compound, symmetry, case, measured, theory, bulk modulus B0 [GPa]
CoAlB4, Pbam, -, -, r²SCAN, 209
LuNi4Cd, F-43m, -, -, r²SCAN, 155
Ta4Mo, I4/m, -, -, PBEsol, 218
La5Sn2Bi, I4/mcm, -, -, r²SCAN, 43
LaMgPd4Sn2, R-3m, -, -, r²SCAN, 102
La2Ni6Al, P-3m1, -, -, r²SCAN, 109
CsHg2GaTe4, I222, using the CsHg2InTe4 cell parameters, -, PBEsol, 11
Co8Cu, I4/mmm, -, -, r²SCAN, 205
YAlCO, R-3m, -, -, SevenNet-l3i5+D3(BJ) (machine-learned potential), 163
Nb2MoO6, P2/c, -, -, r2SCAN+U, 187
thenardite-type Cd2SiO4, -, -, "bulk modulus 119.5 GPa (by diffraction, on a single crystal)", "r2SCAN+rVV10, Reuss's bound, as under hydrostatic pressure", 128
CsAgUTe3, Cmcm, -, -, r2SCAN+rVV10, 25